* Mg$_{3}$CdSn$_{2}$O$_{6}$ in P4mm, no. 99: HSE06 (remark: doubtful: it includes the strain energy of another functional's geometry) formation energy per atom -1.64 eV atom⁻¹
* HfZr$_{2}$N$_{2}$ in Immm, no. 71: PBEsol formation energy per atom -1.59 eV atom⁻¹
* ScPt$_{9}$In$_{4}$ in P6$_{3}$/mmc, no. 194: r²SCAN formation energy per atom -0.71 eV atom⁻¹
* NiGa$_{2}$O$_{4}$ in R3m, no. 160: r2SCAN+U formation energy per atom -1.89 eV atom⁻¹
* LaMgIrO6 in P312: r²SCAN formation energy per atom -2.00 eV atom⁻¹
* Ag2Hg2SiSe3S2 in P1: LDA formation energy per atom -0.25 eV atom⁻¹
* BiAsO$_{4}$ in P2$_{1}$/c, no. 14: r²SCAN formation energy per atom -1.43 eV atom⁻¹; vs measured: BiAsO4 (phase not stated): formation enthalpy = -795.21 kJ/mol (298.15 K)
* NaIBr$_{6}$ in R$\bar{3}$, no. 148: PBEsol formation energy per atom -0.52 eV atom⁻¹
* Mg$_{2}$LaPt in Cmcm, no. 63: HSE06 formation energy per atom -0.79 eV atom⁻¹
* GaSeF in Pnnm, no. 58, nanosheet, 1L: MS-B86bl (remark: doubtful: it includes the strain energy of another functional's geometry) formation energy per atom -1.34 eV atom⁻¹
* BaAg$_{3}$S$_{3}$ in P6$_{3}$/m, no. 176: r2SCAN+rVV10 formation energy per atom -0.68 eV atom⁻¹
* BeCd3SeTe3 in Amm2: r²SCAN formation energy per atom -0.56 eV atom⁻¹
* Ni2Pt2Al in C2/m: MACE-MPA-0 (machine-learned potential) formation energy per atom -0.47 eV atom⁻¹
* Sr$_{2}$RhIrN$_{2}$ in Pmmm, no. 47: r²SCAN formation energy per atom -0.69 eV atom⁻¹
* TiWCu in P4/nmm, no. 129: HSE06 (remark: doubtful: it includes the strain energy of another functional's geometry) formation energy per atom -0.11 eV atom⁻¹
* FeHf8Te6 in Pmmn: r²SCAN formation energy per atom -0.67 eV atom⁻¹
* TaVGaC in P6$_{3}$/mmc, no. 194, randomly mixed alloy: r²SCAN formation energy per atom -0.56 eV atom⁻¹
* GdPa$_{2}$O$_{6}$ in Immm, no. 71: r²SCAN formation energy per atom -3.94 eV atom⁻¹
* Al$_{4}$CO$_{4}$ in Cmc2$_{1}$, no. 36: PBEsol+D3(BJ) (remark: doubtful: it includes the strain energy of another functional's geometry) formation energy per atom -2.29 eV atom⁻¹; vs measured: formation enthalpy = -2303 kJ/mol, or -2.652 eV/atom (powder, 298.15 K, vapour pressure measurements)
* HfTa$_{3}$Nb$_{2}$Ru$_{6}$ in P4mm, no. 99: PBEsol formation energy per atom -0.33 eV atom⁻¹
* MnAu6Zn in P4/mbm: r²SCAN formation energy per atom -0.18 eV atom⁻¹
* Pb5Ga3F19 in I4cm: r²SCAN formation energy per atom -2.75 eV atom⁻¹
* CdCr$_{2}$VO$_{6}$ in R3, no. 146: r²SCAN formation energy per atom -2.20 eV atom⁻¹
* RuCo$_{7}$ in Pmmm, no. 47: r²SCAN formation energy per atom 0.05 eV atom⁻¹